Experimentally, RbMnSb (P4/nmm) has a volume of 31.60 Å³/atom (diffraction). RbMnSb [P4/nmm] was studied in PET-OMat-S (machine-learned potential), where its volume per atom equals 33.4 Å³/atom.
Within DFT (r2SCAN), L12-ordered CoPt3 (+1.5% isotropic strain within the (001) plane) (remark: without LO-TO splitting) is found to have a top zone-centre optical mode of 196 cm^-1.
Within hybrid DFT (HSE06), Hf3SiO8(101) surface [I-42m] (top layer O, then Hf and O, from the bulk band edges) is found to have a conduction band minimum below the vacuum level of 1.33 eV.
Within DFT (r2SCAN), PbCdZnF6 [P-31c] is found to have an electron occupation of the 3d subshell per zinc atom of 10, a centroid of the occupied Zn 3d PDOS (E_VBM = 0) of -3.43 eV, an electron occupation of the 2p subshell per fluorine atom of 5.7 and a centroid of the occupied F 2p PDOS (E_VBM = 0) of -2.99 eV.
CaMgSe2 [R-3m] (at 300 K) was studied in DFT (r2SCAN), where its lattice thermal conductivity κL equals 5.7 W/m·K, its isotope-pure lattice thermal conductivity (LTC) equals 5.9 W/m·K, its κL at 100 nm grain size equals 4.3 W/m·K, its thermal diffusivity of the lattice equals 3.4 mm²/s, its constant-volume heat capacity equals 1.69 MJ/(m³ K) and its heat-capacity-weighted anharmonic linewidth (% of frequency) equals 2.2.
ordered ZrPtSe3.5Te0.5 [P3m1] (ε_[1-100] = +1%, uniaxial) was studied in HSE06+D3(BJ), where its volume per atom equals 22.2 Å³/atom.
Within r2SCAN+rVV10, La6Sn2ON [Fm-3m] is found to have a L* of 74, an a* (CIELAB colour) of -2, a b* (CIELAB color) of 5 and a metric chroma C*ab of 5.
Y2Pd4Zn5 [Fmmm] was studied in DFT (r2SCAN), where its principal component of the electric field gradient at the yttrium site equals 12.7 ×10²¹ V/m², its quadrupole asymmetry parameter for yttrium equals 0.01, its principal component of the electric field gradient at the palladium site equals -1.43 ×10²¹ V/m², its quadrupole asymmetry parameter for palladium equals 0.08, its modulus of the palladium nuclear quadrupole coupling e²Qq/h equals 22.8 MHz and its highest zero-field quadrupole resonance frequency of the Pd nuclei equals 6.82 MHz.